First-principles data

r²SCAN predicts that hcp La (2 GPa) has a V/N of 35.2 Å^3/atom. When La (Fm-3m) at ambient pressure is measured, the volume is 37.30 Å³/atom (diffraction). HSE06 gives orthorhombic SrBC2Cl (Ama2) a calculated min. direct gap of 0.67 eV.